Computed values

## Sc12Co5Zn (Immm)
r2SCAN results
cell volume per atom: 19.0 A^3/atom

## Nb3V8W (P3m1)
r2SCAN results
remark: metallic, and in good metals electrons carry most of the heat
K/G: 3.15
speed of sound (longitudinal): 6.04 km s⁻¹
transverse speed of sound: 2.85 km s⁻¹
average sound velocity: 3.21 km s⁻¹
Debye temperature T_D: 389 K
minimum phonon thermal conductivity: 1.1 W/m·K

## Nb2WO3 (P4/mmm)
r2SCAN results
crystallographic density D_x: 9.48 g/cm³
energy above the convex hull of competing phases: 292 meV atom⁻¹
cohesive energy E_c: 6.76 eV/atom
D(E_F): 0.44 per eV per atom

## GaAlSSe2 (Cc), -1.5% biaxial strain in the (001) plane
PBEsol results
calculated lowest direct bandgap: 2.087 eV

## Y6PSe2S3 (C2/m)
r2SCAN results
real part ε_1 of the complex permittivity for 633 nm light: -4.6
imaginary permittivity ε″ at 633 nm: 2.5

## SbSiSe3 (R-3)
r2SCAN + spin-orbit coupling results
remark: The undoped crystal's own electrons and holes change the coefficient by 10 μV/K or more up to 10¹⁹ per cm³ at 900 K, and the second set's often at heavier doping and lower temperature too. Those values hang on the gap, and on giving electrons and holes the same relaxation time. r2SCAN usually makes a gap too narrow. HSE06 gives these bands a gap of 0.89 eV
Seebeck coefficient S_a of the undoped material at 600 K: -435 μV K⁻¹
Seebeck coefficient S_a of the undoped material at 900 K: -243 μV K⁻¹
thermoelectric power of the undoped crystal parallel to the c axis at 600 K: 280 μV K⁻¹
thermoelectric power of the undoped crystal parallel to the c axis at 900 K: 256 μV K⁻¹

## Tl2B12H12 (Fm-3)
Boltzmann equation in r2SCAN+rVV10 results
mean relative spectral width of the phonon modes at 300 K from Boltzmann transport theory at the r²SCAN level: 2.70 %

## Ni4TiGeRe4Te2O28 (P312)
r2SCAN+U+rVV10 results
shear elastic modulus: 39 GPa
E: 97 GPa

## Ca2NI (P63/mmc), +3% biaxial strain in the (10-10) plane, other dimensions held
PBEsol results
lowest zone-center optical phonon frequency (negative if imaginary): 44.28 cm-1
average ε_∞: 5.714
directionally averaged long-wavelength refractive index: 2.390

## Mg(HSeO3)2 (P21/c), at 300 K
r2SCAN results
κ_L ∥ a (within one 100 nm grain): 2.8 W/m·K
grain-interior phonon thermal conductivity parallel to b at 100 nm grain size: 2.0 W/m·K
phonon thermal conductivity in the c direction inside one 100 nm grain: 2.5 W/m·K

## La3CdAlS7 (P63)
r2SCAN results
stiffness coefficient c11: 103 GPa
stiffness coefficient c12: 36.4 GPa
stiffness coefficient c13: 46.8 GPa
stiffness coefficient c33: 62.7 GPa
stiffness coefficient c44: 36.0 GPa

## TiO (P-62m)
r2SCAN+U results
shear elastic modulus: 134 GPa
E: 326 GPa
Poisson ratio (ν): 0.22
crystallographic density D_x: 5.06 g/cm³
K: 191 GPa
universal anisotropy index A^U: 0.02
measured: TiO (cubic, Fm-3m): density 4.93 g/cm³

## Co3S8 (R-3)
r2SCAN results
formation energy per atom: -0.36 eV/atom

## LaY3Bi4 (Cmmm)
HSE06 results
calculated E_gap with SO coupling: 0.00 eV

## Ru2NbAl (P4/mmm)
r2SCAN results
real part ε_1 of the complex permittivity for 633 nm light: 21
imaginary permittivity ε″ at 633 nm: 29

## MnCu5 (Cmmm)
MACE-MPA-0 (machine-learned potential) results
lowest zone-center optical phonon frequency (negative if imaginary): 139.1 cm-1

## ZnWN2 (P63mc)
r2SCAN results
vibrational free energy at 50 K: 73 meV atom⁻¹
vibrational free energy at 100 K: 72 meV atom⁻¹
vibrational free energy at 200 K: 63 meV atom⁻¹
vibrational free energy at 298 K: 48 meV atom⁻¹
vibrational free energy at 600 K: -34 meV atom⁻¹
vibrational free energy at 1000 K: -197 meV atom⁻¹

## HfTiSi2O8 (Immm)
HSE06 results
lattice parameter a: 5.735 angstrom
b: 6.248 angstrom
c-axis lattice parameter: 6.416 angstrom
crystallographic density D_x: 5.930 g/cm³
mean nearest-neighbor separation: 1.831 angstrom
min. internuclear distance: 1.781 angstrom

## Ba2ZnSnSe5 (Cmc21)
r2SCAN+rVV10 results
cell volume per atom: 28.4 A^3/atom

## bilayer with InOCl on top of WS2
HSE06 with r2SCAN's spin-orbit shift results
calculated energy gap of WS2: 2.04 eV
calculated energy gap of InOCl: 4.25 eV

## CaV2O6·4H2O (P-1)
r2SCAN results
stiffness coefficient c45: -1.1 GPa
stiffness coefficient c46: -1.0 GPa
stiffness coefficient c56: -1.6 GPa

## Os(0001) (P63/mmc)/HfMo2(111) (Fd-3m) interface
r2SCAN+rVV10 results
interfacial work of separation: 5.69 J/m²
shortest interfacial contact distance: 2.73 angstrom
work function difference (Os minus HfMo2): 0.754 eV

## IrSiSe (P21/c)
Meep, on r2SCAN+rVV10 with the gap of HSE06 results
extinction ratio of the wire-grid polarizer at 365 nm: 28.9 dB
transmittance of the wire-grid polarizer at 365 nm: 60 %

## Sc2RuAu (P4/mmm)
r2SCAN results
electronic density of states N(E_F) with SO coupling: 0.47 per eV per atom

## LaGe (Cmcm)
r2SCAN results
cell volume per atom: 27.0 A^3/atom
measured: volume 26.46 Å³/atom (diffraction)

## K2P2S6 (Immm)
r2SCAN+rVV10 results
slope of ω(P) for the highest-energy phonon: 4.2 cm-1/GPa
γ_i of the highest-frequency mode: 0.10
min. Grüneisen γ (modes ≥ 50 cm-1): 0.0
incompressibility: 16 GPa

## Sm3ReO8 (P21/c)
r2SCAN results
EFG V_zz (Re): 11.8 ×10²¹ V/m²
electric field gradient asymmetry η at the rhenium nucleus: 0.54
size of the Re NMR quadrupolar coupling C_Q: 553 MHz
highest Re NQR frequency: 158 MHz

## Y3O4Cl (Cmcm)
r2SCAN results
Frohlich constant for electrons: 3.06
polaron binding energy E_pol (electron): 138 meV
electron polaron effective mass: 1.0 m_0
hole Fröhlich parameter α_h: 5.94
average longitudinal optical (LO) phonon energy: 43 meV

## Cr2GaC (R3m)
r2SCAN results
bulk resistivity times mean free path along the axis where the product is largest: 48.2 ×10⁻¹⁶ Ω m²

## Ca4Al2(CO3)(OH)12·5H2O (P1)
r2SCAN+rVV10 results
stiffness coefficient c24: -0.2 GPa
stiffness coefficient c25: 3.4 GPa
stiffness coefficient c26: -2.2 GPa
stiffness coefficient c34: -14.9 GPa
stiffness coefficient c35: -4.0 GPa
stiffness coefficient c36: -4.0 GPa

## RbSbS2 (P-1), antisite S on the Sb sublattice (SSb), site 2i at 0.31 0.42 0.85
r2SCAN+rVV10 with HSE06 band edges results
ε(0/-) − E_v: 1.08 eV
E_c − ε(0/-): 1.62 eV

## YInO3 (R-3c)
r2SCAN shifted to the HSE06 gap results
optical absorption edge at 1 μm⁻¹ (direct transitions only): 4.62 eV
calculated onset energy in excess of the band gap E_g: 0.32 eV
optical absorption edge at 10 μm⁻¹ (direct transitions only): 5.58 eV
α at 589 nm (direct transitions only): 0.00 per μm
maximum theoretical PV efficiency for a 0.5-micrometer-thick absorber (direct absorption only): 0.0 %